Simulation summary

## ZrAuCuZn (F-43m, No. 216)
PET-OMat-S (machine-learned potential) results
longitudinal sound velocity vl (polycrystalline): 3.869 km s⁻¹
polycrystalline transverse sound velocity: 1.467 km s⁻¹
Debye temperature (elastic): 194.1 K

## Na6VI8 (Fm-3m, No. 225)
HSE06 results
computed energy gap: 4.03 eV

## a-HfO2 with an Ag overlayer
r²SCAN with HSE06 band edges results
remark: a learned potential made the glass; doubtful
hole barrier height: 3.869 eV

## HfPt4Zn2Ga (P4/mmm, No. 123)
r2SCAN results
Hf 5d partial density of states at the Fermi level per eV per Hf atom: 0.43
Pt 5d partial density of states at the Fermi level per eV per Pt atom: 0.16
Zn 3d partial density of states at the Fermi level per eV per Zn atom: 0.005
Ga 4s partial density of states at the Fermi level per eV per Ga atom: 0.053
Ga 4p partial density of states at the Fermi level per eV per Ga atom: 0.23

## a-Hf0.8Ti0.2O1.22N0.52/4H-SiC stack
r²SCAN with hybrid band edges results
remark: a learned potential made the glass
valence band offset (barrier for holes): 0.985 eV

## ZrTi2B6 (P6/mmm, No. 191)
r2SCAN results
V/N: 9.2 A^3/atom

## AuSnGeTe3 (P21/m, No. 11)
r²SCAN+rVV10 results
ρλ along the worst axis: 57.5 ×10⁻¹⁶ Ω m²

## CsSnF2Br (010) (Cm, No. 8), 10.7 Å slab
r2SCAN results
E_vac − E_CBM: 2.23 eV

## V2MoCr (Fm-3m, No. 225), neutral vanadium on the Mo site, 32-atom supercell
LDA results
electronic density of states near the Fermi level (within about 0.4 eV): 1.040 states/eV per atom

## WCrMn2Fe2Al2 (P-4m2, No. 115)
r2SCAN results
mean Bader atomic volume of tungsten: 18.6 Å³
mean Bader atomic volume of chromium: 12.9 Å³
mean Bader atomic volume of manganese: 14.0 Å³
mean Bader atomic volume of iron: 14.9 Å³
mean Bader atomic volume of aluminum: 9.6 Å³

## P-6m2 NbN(10-11) on P42/mnm TiO2(110), fit 4
r²SCAN+rVV10 results
minimum atom–atom distance between film and substrate: 1.90 Å
interfacial dipole: -1.52 eV

## In5AlAs2Sb4 (P3m1, No. 156)
LDA results
remark: doubtful: it includes the strain energy of another functional's geometry
formation enthalpy: -0.11 eV/atom

## ordered Ga0.75Al0.25As (Fmm2, No. 42)
r2SCAN results
V/N: 22.8 A^3/atom

## CaCoPoO5 (C2/c, No. 15)
r²SCAN+U results
V/N: 14.0 A^3/atom

## Fe3P (I-4)
revPBE results
incompressibility: 169 GPa
expt.: bulk modulus = 162.1 GPa (single crystal, 300 K, single-crystal XRD in a diamond anvil cell with neon)

## Hf5Ge3 (10-12) (P63/mcm, No. 193)
r2SCAN results
work function φ: 3.96 eV

## zinc-blende ZnS, Cl-Cl pair (ClS–ClS)
r2SCAN results
association energy (Cl_S⁺ + Cl_S⁺ -> (Cl_S–Cl_S)²⁺, isolated defects minus complex): -0.43 eV

## Ta4WMn (P4/mmm)
r2SCAN results
mean Bader atomic volume of tantalum: 16.3 Å³
mean Bader atomic volume of tungsten: 18.6 Å³
mean Bader atomic volume of manganese: 14.6 Å³

## Co2TlO3 (P-1)
PBE+U results
max. atomic spin moment ms: 2.710 μ_B

## chalcopyrite copper aluminium diselenide (I-42d, No. 122), (100) plane strained biaxially by +1.5%
LDA results
V/N: 21.4 A^3/atom
expt.: unstrained CuAlSe2 (I-42d): volume = 21.54 Å³/atom (diffraction)

## CuCd2InS4 (I-42m, No. 121)
r2SCAN results
remark: without LO-TO splitting
maximum zone-center phonon frequency (no LO-TO splitting): 306 cm-1

## HfAu2 (I4/mmm)
r2SCAN results
occupation n_5d per Hf atom: 3.2
centre of gravity of the occupied Hf 5d states with respect to the Fermi energy: -3.55 eV
occupation n_5d per Au atom: 9.5
centre of gravity of the occupied Au 5d states with respect to the Fermi energy: -5.84 eV

## Sr2MgAl3Ge4 (P-4m2, No. 115)
r2SCAN results
mean Bader effective charge QB of Sr: 1.39 e
mean Bader effective charge QB of Mg: 1.51 e
mean Bader effective charge QB of Al: 1.30 e
mean Bader effective charge QB of Ge: -2.05 e

## Sr2PdZn3Sn4 (P-4m2, No. 115)
r2SCAN results
crystallographic density Dx: 6.58 g/cm3